Compound	Symmetry	Case	measured	Theory	Remark	Result
NiAs-type IrSn	-	-	-	r2SCAN meta-GGA	without LO-TO splitting	ω<sub>max</sub>(Γ) 171 1/cm
Ge1 In1 S5 Ta1	P-1	-	-	r2SCAN meta-GGA	-	second-order elastic constant C<sub>11</sub> 21.4 GPa; second-order elastic constant C<sub>12</sub> 6.0 GPa; second-order elastic constant C<sub>13</sub> 12.9 GPa; second-order elastic constant C<sub>22</sub> 77.6 GPa; second-order elastic constant C<sub>23</sub> 9.1 GPa; second-order elastic constant C<sub>33</sub> 44.2 GPa
CoSb2O6	P42/mnm	-	ordered moment 3.3 μB (for Co, give or take 0.2, extrapolated to 0 K, by neutron diffraction)	vdW-DF3-opt2	-	spin moment per Co atom 2.47 μ_B
F4 Mg1 Ni1	I4<sub>1</sub>md	at 600 kelvin	-	r²SCAN+U	-	κ<sub>L</sub> along a 5.7 W/m·K; κ<sub>L</sub> along b 5.7 W/m·K; phonon thermal conductivity parallel to c 7.9 W/m·K